In the laboratory, CuC6O2N4H4 (P21/c, 68 atoms per cell, 293 K, diffraction) shows a unit cell volume of 740.1 Å³.